Computed values

Within r2SCAN+rVV10, AgHI2 (Pccm) is found to have an exfoliation energy per unit area of 10.8 meV/Å^2, an E_exfoliation of 53 meV per atom, an exfoliation energy E_exf referenced to a more stable stacking sequence of 14.5 meV/Å^2 and an ionisation energy of the monolayer of 5.99 eV.
Within r2SCAN+rVV10, Rb2Ba3Cu2Sb2S10 (C2/m) (at 300 K) is found to have a cutoff frequency for 50% of the phonon heat transport in 100 nm grains of 31 cm-1 and a cutoff frequency for 90% of the phonon heat transport in 100 nm grains of 89 cm-1.
ZnV2OTe2 (I-4m2) was studied in HSE06, where its computed band gap equals 0.49 eV.
Tl2Ca3Cl8 (C2/m) was studied in r2SCAN + SOC, where its magnitude of the valence-band spin splitting equals 0.00 meV, its valence-band spin-splitting coefficient α equals 0.00 eV Å, its spin-orbit-induced spin splitting in the conduction band equals 0.00 meV and its spin-splitting coefficient α for conduction electrons equals 0.00 eV Å.
OsAlO4 (P21/c) was studied in HSE06 (remark: doubtful), where its computed band gap equals 0.78 eV.
CuCoAlSe4 (P4_122) was studied in r2SCAN, where its square root of the per-axis mean-square displacement (MSD) of Cu at 0 K equals 0.046 Å, its square root of the per-axis mean-square displacement (MSD) of Co at 0 K equals 0.041 Å, its square root of the per-axis mean-square displacement (MSD) of Al at 0 K equals 0.054 Å and its square root of the per-axis mean-square displacement (MSD) of Se at 0 K equals 0.040 Å.
Within r2SCAN, NaCdAs (P-6m2) is found to have a V/N of 26.4 Å³ per atom. In the lab, NaCdAs (Pnma) shows a volume of 22.71 Å³/atom (diffraction).
Within r2SCAN+rVV10, benjaminite (Ag3Bi7S12) is found to have a largest principal effective mass of holes of 0.89 m₀, a vertical energy spacing from the valence band edge to the next band below of 0.40 eV, a minimum splitting between the top two valence bands near the VBM of 0.24 eV and an abs(Ev↑ − Ev↓) of 0.00 eV.
Within r2SCAN shifted to the HSE06 gap, TiMnIrGe (F-43m) is found to have a n(0) of 4.36, an electronic dielectric constant of 19.0, a refractive index at 589 nm of 5.30, a direct absorption edge (α = 1 μm⁻¹) of 2.01 eV, a computed energy difference ΔE (absorption onset minus band gap) of 0.76 eV and a direct absorption edge (α = 10 μm⁻¹) of 2.50 eV.
Within r2SCAN, a (0 0 1)-oriented ThSiO4 surface (I4_1/a) is found to have an E_vac − E_VBM of 6.81 eV.
Within r2SCAN, Ba4SrCa3 (Pmn2_1) is found to have a μ_0M_s of 0.002 T and an electron spin polarisation at εF of 29 %.
Within PBEsol+DMFT, a (1 1 0)-oriented Rh4Co5 surface (I4/mmm) (10.8 Å film) is found to have a maximum long-time d-shell magnetic moment in the paramagnetic phase of 1.310 Bohr magnetons, a largest instantaneous d-shell magnetic moment of 1.815 Bohr magnetons and a quasiparticle mass renormalization of 2.306.
LaNiZnAl (R3m) was studied in r2SCAN, where its La 5d partial density of states at the Fermi level per eV per La atom equals 1.28, its La 4f partial density of states at the Fermi level per eV per La atom equals 0.11, its Ni 3d partial density of states at the Fermi level per eV per Ni atom equals 0.57, its Zn 3d partial density of states at the Fermi level per eV per Zn atom equals 0.016 and its Al 3p partial density of states at the Fermi level per eV per Al atom equals 0.75.
La2Ni2Ga (Immm) was studied in r2SCAN, where its reflectivity at 450 nm equals 56 %, its reflectivity at 550 nm equals 57 %, its reflectivity at 633 nm equals 58 % and its reflectivity at 650 nm equals 57 %.
Within r2SCAN, YAg2GeSe4 (Cm) is found to have a mass density of 6.26 g cm⁻³.
Within r2SCAN, ScIrIn (P-62m) is found to have a formation energy from the elements of -0.73 eV atom⁻¹.
Within r2SCAN, Zn2GeSiP4 (I-4) is found to have an E_hull of 0.0 meV per atom, a cohesive energy (E_coh) of 3.48 eV atom⁻¹ and a mass density of 3.80 g cm⁻³.
Sn4O(PO4)2 (P2_1/c) was studied in r2SCAN, where its formation energy from the elements equals -1.90 eV atom⁻¹.
Cu2GaAlTe4 (I-4) was studied in r2SCAN+rVV10, where its computed band gap equals 0.98 eV. As measured, Cu2GaAlTe4 (alloy, I-42d) has a band gap of 1.42 eV (nanostructure).
AgZn2In (Cm) was studied in r2SCAN, where its imaginary dielectric function ε2 (interband only) at 0.5 eV equals 93, its imaginary dielectric function ε2 (interband only) at 0.75 eV equals 45, its imaginary dielectric function ε2 (interband only) at 1 eV equals 32, its imaginary dielectric function ε2 (interband only) at 1.25 eV equals 26, its imaginary dielectric function ε2 (interband only) at 1.5 eV equals 25 and its imaginary dielectric function ε2 (interband only) at 2 eV equals 22.
Within r2SCAN+U, Cs3Cu2F7 (I4/mmm) is found to have a distance between the nearest copper and fluorine atoms of 1.88 Å and a distance between the nearest cesium and fluorine atoms of 2.96 Å.
Antisite tellurium on the fluorine sublattice in SrCuTeF (P4/nmm) was studied in r2SCAN with HSE06 band edges, where its acceptor ionization energy (-1/0) equals 0.20 eV and its E_CBM - E(-1/0) equals 2.34 eV.
La3NiPt (C2/m) was studied in r2SCAN, where its computed Eg (with SOC) equals 0.00 eV.
An oxygen vacancy defect in cation-ordered rocksalt Li3NbO4 (site 24g at 0.12 0.12 0.64) was studied in HSE06 (remark: further charges may be stable), where its E(+1/+2) - E_VBM equals 3.54 eV, its E_CBM - E(+1/+2) equals 2.10 eV, its E(0/+1) - E_VBM equals 4.47 eV and its donor ionization energy (0/+1) equals 1.17 eV.
Within HISS+SOC, Ba2SrCaCu (P4/mmm) (on the lattice of Ba2SrCaAg) is found to have a computed band gap of 0.00 eV.
Within HSE06, CaFeGaO4 (Cmcm) is found to have a maximum absolute site-projected moment within Fe spheres of 3.82 Bohr magnetons and a maximum absolute site-projected moment within O spheres of 0.15 Bohr magnetons.
Positive charge carriers (holes) in BiScS3 (P2_1/m) was studied in HSE06 + SOC, where its thermoelectric power (TEP) at room temperature with doping of 1e+18 per cubic centimetre equals 508 μV K⁻¹, its thermoelectric power (TEP) at room temperature with doping of 1e+19 per cubic centimetre equals 313 μV K⁻¹, its thermoelectric power (TEP) at room temperature with doping of 1e+20 per cubic centimetre equals 137 μV K⁻¹ and its thermoelectric power (TEP) at room temperature with doping of 1e+21 per cubic centimetre equals 21 μV K⁻¹.
Within r2SCAN+rVV10, I-4 Ni3P(110) deposited on F-43m ZnTe(110) is found to have a shortest interatomic distance across the interface of 2.38 Å and an interfacial dipole shift of 0.47 eV.
Within r2SCAN, SrZnOS (P2_12_12_1) is found to have an E_hull of 42 meV per atom, a cohesive energy (E_coh) of 4.28 eV atom⁻¹ and a mass density of 4.41 g cm⁻³.
MgZnSnO4 (Cm) was studied in AM05, where its direction-averaged hole mass mh (harmonic mean) equals 1.765 m₀.
Sr3CaPtO6 (R-3c) (at 600 K) was studied in r2SCAN, where its lattice contribution to the thermal conductivity along a within one grain of size 100 nm equals 2.2 W/(m K), its single-grain lattice thermal conductivity κl (b axis, 100 nm grain) equals 2.2 W/(m K) and its lattice thermal conductivity along the c axis within a single 100 nm grain equals 3.0 W/(m K).
a (1 1 0)-oriented NdPd2Si surface (Pnma) was studied in r2SCAN, where its surface energy σ equals 1.27 J/m^2.